Calculated properties

1. SrPdSi (P2<sub>1</sub>3), n-type carriers: HSE06 + spin-orbit coupling Seebeck coefficient (1e+18 cm⁻³ doping, 600 K) 17 μV K⁻¹, Seebeck coefficient (1e+19 cm⁻³ doping, 600 K) 17 μV K⁻¹, Seebeck coefficient (1e+20 cm⁻³ doping, 600 K) 17 μV K⁻¹, Seebeck coefficient (1e+21 cm⁻³ doping, 600 K) 16 μV K⁻¹
2. Sc<sub>10</sub>Sb<sub>3</sub>P<sub>5</sub>Te<sub>2</sub> (Amm2): DFT-PBEsol calculated VBM–CBM gap 0.0 eV
3. Cr2V2OF6 (Fd-3m): r2SCAN+U effective valence band density of states (300 K) 2.1e+21 cm⁻³, ΔE to next VB (same spin) 0.00 eV, absolute VBM↑–VBM↓ separation 0.33 eV
4. fluorite-type PtSn<sub>2</sub>, biaxially strained by +1.2% in the (110) plane: DFT-r2SCAN average volume per atom 23 Å3/atom [experimental value: unstrained PtSn2 (Fm-3m): volume = 22.25 Å³/atom (diffraction)]
5. SrGa<sub>2</sub>As<sub>2</sub> (P2/m), interstitial H atom (H<sub>i</sub>), growth conditions most conducive to defect formation: r2SCAN with HSE06 band edges formation energy in the +1 charge state with the Fermi level at the valence band maximum 1.26 eV, formation energy in the -1 charge state with the Fermi level at the valence band maximum 1.67 eV
6. ordered Zn<sub>0.4</sub>Cd<sub>0.6</sub>Te (I-4m2): r2SCAN+D3(BJ) min. optical phonon freq. at Γ (imag. as negative) 30.04 1/cm, average ε<sub>∞</sub> 7.668, n<sub>∞</sub> (orientational average) 2.769
7. UNi<sub>2</sub>Ge<sub>2</sub>(101) surface (I4/mmm), top layer Ni, then Ge: DFT-r2SCAN electron work function 4.7 eV
8. Ba<sub>3</sub>Mg<sub>2</sub>Zn<sub>3</sub> (Cmcm): DFT-r2SCAN E<sub>form</sub> -0.1 eV atom⁻¹
9. ordered Ga<sub>0.25</sub>Al<sub>0.75</sub>As (Cm), neutral As interstitial (As<sub>i</sub>), 32-atom host supercell: TASK total magnetization of the cell 1 μ_B, maximum local spin moment 0.286 μ_B
10. W<sub>3</sub>B<sub>4</sub> (P-4m2): DFT-r2SCAN shear elastic modulus 181 GPa, tensile modulus 462 GPa
11. Rb<sub>2</sub>Ni<sub>3</sub>S<sub>4</sub> (Fmmm): DFT-r2SCAN effective hole mass parallel to a 1.8 m0, b-axis hole mass m<sub>h</sub>,b 1.8 m0
12. ZnFeP<sub>2</sub>O<sub>7</sub> (P1): PBEsol+SOC maximum local spin moment 3.565 μ_B, maximum magnitude of the site-projected orbital moment 0.115 μ_B
13. TiNbMo<sub>2</sub> (Fm-3m): DFT-r2SCAN d<sub>NN</sub>(Nb–Mo) 2.76 Å, d<sub>NN</sub>(Ti–Mo) 2.76 Å
14. Ca<sub>2</sub>Bi<sub>2</sub>O<sub>2</sub>Se<sub>3</sub> (C2/m): DD-r2SCANH with spin-orbit coupling calculated VBM–CBM gap 1.1 eV
15. TaMoGa (I4mm): DFT-r2SCAN tantalum 5d density of states at the Fermi energy per eV per tantalum atom 0.36, molybdenum 4d density of states at the Fermi energy per eV per molybdenum atom 0.47, gallium 4s density of states at the Fermi energy per eV per gallium atom 0.008, gallium 4p density of states at the Fermi energy per eV per gallium atom 0.067
16. a-Ge<sub>0.14</sub>Te<sub>0.34</sub>Se<sub>0.3</sub>S<sub>0.22</sub>: r2SCAN+rVV10 (remark: a learned potential made the glass) density (d) 4.446 g/cc, tensile modulus 17.495 GPa, mean number of nearest neighbours 2.353, mean bond distance 2.463 Å, formation energy relative to the pure elements -0.043 eV atom⁻¹